antifluorite dipotassium monoxide, (111) surface plane
functional: r2SCAN+rVV10
surface energy: 0.32 J/m2

Au3BaMg6 in P2_1/m
functional: DFT (r2SCAN)
electrons per atom (filled shells, Ba 5p): 6.0
band centre from the Fermi level (filled shells, Ba 5p): -13.91 eV
electrons per atom (filled shells, Au 5d): 9.8
band centre from the Fermi level (filled shells, Au 5d): -5.02 eV

GaK in Pnma
functional: DFT (r2SCAN)
permittivity at 633 nm (ε1): 7.3
permittivity at 633 nm (ε2): 9.5

LaOS in I4/mmm
functional: DFT (r2SCAN)
volume: 20.6 Å³/atom
experiment: LaOS (Cmce): volume = 19.43 Å³/atom (diffraction)

Ga5RuY in P4/mmm
functional: DFT (r2SCAN)
wavelength (dip in reflectance): 530 nm
reflectance (dip in reflectance): 48 %

IrLaZn in Imma
functional: BEEF-vdW
density of states within about 0.4 eV of the Fermi level: 0.707 states/eV per atom

Al5P3Sb2 in R3m, -1.5% biaxial strain in the (10-10) plane
functional: DFT-PBEsol
lowest optical phonon at the zone centre (negative if imaginary): 35.95 cm⁻¹

LaLuAg2Cu2Zn6 in Imm2
functional: HSEsol
calculated band gap: 0.00 eV